Computed values

Formula & Symmetry & Case & measured & Functional & Result \\
\hline
GePN$_3$ & P2$_1$ & - & - & r²SCAN & Fröhlich polaron constant α of conduction electrons 1.02; electron polaron binding energy 96 meV; electron-polaron mass m$_{pol}$ 0.62 m0; dimensionless Fröhlich hole–phonon coupling constant 2.53; binding energy E$_{pol}$ of a hole polaron 242 meV; polaron effective mass m$_p$* (holes) 5.0 m0 \\
rhombohedral BiAlO$_3$ & R3c & +6.75% [1$\bar{1}$00]/[11$\bar{2}$0] shear strain & - & DFT-LDA & theoretical direct band gap 2.357 eV \\
CaCrO4 & I41/amd & - & density 3.142 g/cm³ (chromatite, from unit cell), bulk modulus 103.7 GPa (powder, energy-dispersive X-ray diffraction in a diamond anvil cell) & r²SCAN & modulus of rigidity (G) 31.2 GPa; Young's modulus E 82.8 GPa; ν 0.33; ρ$_{calc}$ 3.17 g cm⁻³; bulk modulus (K) 78.2 GPa; universal anisotropy index A^U 4.2 \\
Co$_5$Pt & Cm & - & - & r²SCAN + spin-orbit coupling & magnetic anisotropy constant K 4.05 MJ/m³; magnetic anisotropy energy (MAE) 0.35 meV per magnetic atom; anisotropy field B$_a$ 6.4 T; magnetic hardness parameter κ 1.41; theoretical (BH)_max 508 kJ/m³; spin-only magnetisation 1.60 T \\